formula  space group  system  functional  remark  result  measured
MgSnO2  R3m  -  DFT (LDA)  -  volume per atom 14.7 Å^3/atom  -
tetragonal NaYO2  I4_1/amd  -  DFT-r2SCAN  -  E_f -3.05 eV atom⁻¹  -
cubic Ni3Pb  Pm-3m  -  DFT-r2SCAN  -  calculated VBM–CBM gap 0.00 eV  -
triclinic OsRhSb5Se  P1  -  DFT-HSE06  -  calculated VBM–CBM gap 0.27 eV  -
CuPt-ordered Ga0.5Al0.5As(11-20)  -  4.1 Å film  HSEsol  -  surface ionization energy 5.93 eV  -
monoclinic ordered Ga0.5Al0.5BO3  P2/c  -  DFT-HSE06  -  net spin moment 0.00 Bohr magnetons per atom  -
rhombohedral RuPo2  R3  -  r2SCAN+rVV10  -  calculated VBM–CBM gap 0.00 eV  -
tetragonal TiCoCu2  P4mm  -  PET-OMat-S (machine-learned potential)  without LO-TO splitting  highest-frequency Γ mode without LO–TO splitting 270 cm^-1  -
MoSi2-type Hf2Cu  I4/mmm  -  PET-MAD-S 1.6 (machine-learned potential)  -  volume per atom 18.4 Å^3/atom  volume = 18.64 Å³/atom (diffraction)
orthorhombic CsK2FeO4  Fmm2  -  r2SCAN+U  -  net spin moment 0.00 Bohr magnetons per atom  -
alpha-ZrNCl  Pmmn  -  G₀W₀@r2SCAN, before the exciton  -  calculated G₀W₀ quasiparticle gap (excitonic effects neglected) 3.15 eV  -
Bi(IO3)2Cl  C2  -  vdW-DF3-opt2  -  E_f -0.70 eV atom⁻¹  -